With DFT (LDA), we obtain for LiSrIrH6 [F-43m] a heat of formation of -0.69 eV/atom. Calculations on triclinic NaFe2O4 [#2] with DFT (r2SCAN) yield a heat of formation of -1.58 eV/atom. Calculations on Fe6ZnInH2 [P-6m2] with DFT (r2SCAN) yield a heat of formation of 0.07 eV/atom. With hybrid DFT (HSE06), we obtain for monoclinic KSi2N3 [#15] a heat of formation of -1.00 eV/atom. With DFT (r2SCAN), we obtain for CaPdH [P4/mmm] a heat of formation of -0.63 eV/atom. With r2SCAN+rVV10, we obtain for trigonal Na3H3Se2S [#156] a heat of formation of -0.74 eV/atom. With DFT (r2SCAN), we obtain for MgZnNBr [Pmma] a heat of formation of -0.88 eV/atom. Calculations on MgZr3 [Pm-3m] with DFT (r2SCAN) yield a heat of formation of 0.04 eV/atom. With r2SCAN+rVV10, we obtain for Rb4RaAs2 [Pnma] a heat of formation of -0.58 eV/atom. With DFT (r2SCAN), we obtain for orthorhombic Li2GeSe3 [#36] a heat of formation of -0.90 eV/atom. With DFT (r2SCAN), we obtain for hexagonal ScCrC2 [#194] (spin polarization neglected) a heat of formation of -0.37 eV/atom. With DFT (r2SCAN), we obtain for monoclinic Au4In3Sn5 [#4] a heat of formation of -0.13 eV/atom. Calculations on hexagonal MgZn2BN3 [#186] with r2SCAN+rVV10 yield a heat of formation of -0.63 eV/atom. Calculations on orthorhombic Tl3InAs2 [#72] with r2SCAN+rVV10 yield a heat of formation of -0.03 eV/atom. Calculations on VReBr6 [Pnnm] with r2SCAN+U+rVV10 yield a heat of formation of -0.73 eV/atom. With r2SCAN+U, we obtain for triclinic MgCrP2O7 [#2] a heat of formation of -2.51 eV/atom. Calculations on γ-TeO2 [P212121] with hybrid DFT (HSE06) yield a heat of formation of -0.94 eV/atom. As measured, TeO2 (P41212) has a formation enthalpy of -322.7 kJ/mol, or -1.115 eV per atom. With DFT (r2SCAN), we obtain for filled skutterudite BaIr4As12 a heat of formation of -0.54 eV/atom. Calculations on W2HI2Br3 [Ama2] with r2SCAN+U+rVV10 yield a heat of formation of -0.30 eV/atom. With DFT (r2SCAN), we obtain for NbO2F [P4/mmm] a heat of formation of -2.94 eV/atom. Calculations on tetragonal CoCuIn2 [#123] with DFT (PBE) (remark: not the ground state; doubtful: it includes the strain energy of another functional's geometry) yield a heat of formation of 0.17 eV/atom. Calculations on trigonal Ta3S4 [#164] with r2SCAN+rVV10 yield a heat of formation of -0.89 eV/atom. Calculations on LiCo2Ge [Fm-3m] with PET-OMat-S (machine-learned potential) yield a heat of formation of -0.22 eV/atom. Calculations on tetragonal Li3NbS4 [#121] with DFT (r2SCAN) yield a heat of formation of -1.33 eV/atom. With r2SCAN+rVV10, we obtain for cubic NpSe3 [#223] a heat of formation of -1.20 eV/atom. Calculations on orthorhombic CaCl2 [#65] with hybrid DFT (HSE06) yield a heat of formation of -2.50 eV/atom. In the lab, CaCl2 (Pnnm) shows a formation enthalpy of -795.4 kJ/mol (298 K). Calculations on triclinic RbCrI3 [#2] with r2SCAN+rVV10 yield a heat of formation of -1.01 eV/atom. Calculations on tetragonal Cs2PbCrCl6 [#87] with r2SCAN+rVV10 yield a heat of formation of -1.84 eV/atom. Calculations on trigonal BaHfWO6 [#149] with DFT (r2SCAN) yield a heat of formation of -3.10 eV/atom. With DFT (r2SCAN), we obtain for tetragonal KNb4O5F [#123] a heat of formation of -2.55 eV/atom. With LAK, we obtain for AuAg2In [P-3m1] (remark: doubtful: it includes the strain energy of another functional's geometry) a heat of formation of 0.11 eV/atom. With MS2, we obtain for rhombohedral Nb2VB6 [#166] (remark: doubtful: it includes the strain energy of another functional's geometry) a heat of formation of -0.69 eV/atom.